Simulation summary

Compound, Space group, Method, Remark, Result
ordered Mg0.2Zn0.8S, P3m1, r2SCAN, -, energy above the convex hull 18 meV/atom; E_coh 3.34 eV per atom; ρ_calc 3.67 g/cm^3
RbCeS2, R-3m, r2SCAN+rVV10, -, energy above the convex hull 0.0 meV/atom; E_coh 4.96 eV per atom; ρ_calc 4.06 g/cm^3
V2HfSr3O9, C2, r2SCAN+U, -, energy above the convex hull 19 meV/atom; ρ_calc 6.19 g/cm^3; formation energy per atom including spin-orbit coupling -3.195 eV per atom
Tm2CeCs2S6, C2/m, r2SCAN+rVV10, 4f levels left out, energy above the convex hull 14 meV/atom; ρ_calc 4.64 g/cm^3
Na2ZnSi2S6, Cc, r2SCAN, -, energy above the convex hull 3 meV/atom; E_coh 3.84 eV per atom; ρ_calc 2.43 g/cm^3
SrKSbS4, P21/m, r2SCAN+rVV10, -, energy above the convex hull 25 meV/atom; E_coh 3.77 eV per atom; ρ_calc 3.14 g/cm^3; formation energy per atom including spin-orbit coupling -1.195 eV per atom
Am2RaK2O7, I4/mmm, r2SCAN, -, energy above the convex hull 0.0 meV/atom; E_coh 4.82 eV per atom; ρ_calc 7.27 g/cm^3; formation energy per atom including spin-orbit coupling -2.620 eV per atom
MgCrSi2O6, C2/c, r2SCAN+U, -, energy above the convex hull 43 meV/atom; ρ_calc 3.48 g/cm^3
Zn3(PO4)2·H2O, P21/c, r2SCAN, -, energy above the convex hull 0.0 meV/atom; E_coh 4.53 eV per atom; ρ_calc 3.81 g/cm^3
Ru4BiY3O14, R-3m, r2SCAN, "One compound that might be among its lowest competing phases, Bi15Ru16O55 (from the Materials Project, space group Cm, with 172 atoms in its primitive cell), went uncalculated, so the energy above the hull may be too low", energy above the convex hull 4 meV/atom
HfLa2O5, Pnma, r2SCAN, -, energy above the convex hull 27 meV/atom; E_coh 7.32 eV per atom; ρ_calc 7.16 g/cm^3; formation energy per atom including spin-orbit coupling -3.768 eV per atom
Na2V(SO4)F3, P-1, r2SCAN+U, -, energy above the convex hull 0.0 meV/atom; ρ_calc 3.03 g/cm^3
ordered Ba1.5Sr1.5MoN4, P212121, r2SCAN, -, energy above the convex hull 0.0 meV/atom; E_coh 4.94 eV per atom; ρ_calc 5.16 g/cm^3
Cr4Mn5O12, P-1, r2SCAN+U, -, energy above the convex hull 13 meV/atom; ρ_calc 4.90 g/cm^3
Na5ReN4, Pmmn, r2SCAN, -, energy above the convex hull 0.0 meV/atom; E_coh 3.65 eV per atom; ρ_calc 3.86 g/cm^3; formation energy per atom including spin-orbit coupling -0.431 eV per atom
C6H12BO4N2Br, P1, r2SCAN+rVV10, -, energy above the convex hull 152 meV/atom; E_coh 4.58 eV per atom; ρ_calc 1.68 g/cm^3